Computed values

Task: estimate the HSE06 result for Ba₅In [P4/mmm, tetragonal] (-1.2% biaxial strain in the (100) plane).
Answer: DOS near E_F (about ±0.2 eV) 1.188 states/eV per atom, energy relative to the unstrained structure 1.420 meV/atom and mean in-plane stress (negative in compression) -0.299 GPa

Task: estimate the r²SCAN result for CuZn₂SeO₆ [C2/c, monoclinic].
Answer: elastic stiffness constant C11 241 GPa, elastic stiffness constant C12 94.5 GPa, elastic stiffness constant C13 97.6 GPa, elastic stiffness constant C22 304 GPa, elastic stiffness constant C23 117 GPa and elastic stiffness constant C33 271 GPa

Task: estimate the r²SCAN result for InAlTe₃ [Cc, monoclinic].
Answer: ion-clamped dielectric constant (r²SCAN) 8.19

Task: estimate the HSE06 result for RbK₂Ag₃Sb₂ [R3̄m, rhombohedral].
Answer: calculated width of the largest electronic gap close to E_F 1.748 eV and calculated energy gap between occupied and unoccupied states 1.748 eV

Task: estimate the r²SCAN+U result for SrV2(PO4)2·2H2O [C2/m].
Answer: volume per atom 9.9 Å³ per atom

Task: estimate the r²SCAN result for Na4HgP2 [R-3m].
Answer: electronic band gap at the r2SCAN level without SOC 1.22 eV

Task: estimate the HSE06 result for MgMnGe [P4/nmm, tetragonal].
Answer: volume per atom 18.8 Å³ per atom
In the lab, it shows a volume of 17.14 Å³/atom (diffraction).

Task: estimate the r²SCAN+DMFT at 600 K with no U on the anions result for Hf2Ti5N9 [C2/m] (double counting: following, bands: r2scan, kelvin: 600, wavelength: 5000).
Answer: paramagnetic gap from the DMFT optics calculation 0.0 eV, DMFT-calculated reflectivity R at λ = 5000 nm 70 %, α_DMFT(λ = 5000 nm) 20.9 per μm, DMFT optical spectral weight below 0.5 eV relative to band theory 97 %, α_sol (flat surface, DMFT) 68 % and visible light transmittance of a 10 nm metal film (DMFT) 59 %

Task: estimate the r²SCAN result for AgCu₂InS₄ [I4̄2m, tetragonal].
Answer: shear modulus 14.9 GPa, Young's modulus of elasticity 41.9 GPa, Poisson's coefficient ν 0.41, mass per unit volume 4.83 g/cm³, K 74.9 GPa and universal anisotropy index A^U 2.4

Task: estimate the HSE06 result for RbTe [Pbam].
Answer: calculated E_g (direct) 1.726 eV

Task: estimate the r²SCAN result for MgRh3Zn2 [P4/mmm].
Answer: ε_1 at 633 nm -2.1 and dielectric loss factor ε″ at 633 nm wavelength 10

Task: estimate the r²SCAN result for LiSr2CoN2 [P42/mnm] (at 300 K).
Answer: phonon thermal conductivity (κ_ph) 9.0 W/(m·K), lattice thermal conductivity without isotope scattering 9.1 W/(m·K), phonon thermal conductivity for a grain size of 100 nm 6.0 W/(m·K), lattice contribution to the thermal diffusivity 4.6 mm²/s, constant-volume heat capacity 1.98 MJ/(m³ K) and heat-capacity-weighted mean anharmonic linewidth relative to frequency (%) 1.6